Computed values

Formula & Symmetry & Case & expt. & Functional & Cell volume per atom [Å³/atom] \\
\hline
Ta5W & #65 & - & - & r2SCAN meta-GGA & 17.6 \\
B1 YSe & - & -0.8% [001] uniaxial strain & unstrained YSe (Fm-3m): volume = 23.19 Å³/atom (diffraction) & DFT-LDA & 22.4 \\
Lu2BiTe & #166 & - & - & r2SCAN meta-GGA & 28.7 \\
Mg2TaN3 & #14 & - & - & DFT (PBEsol) & 10.3 \\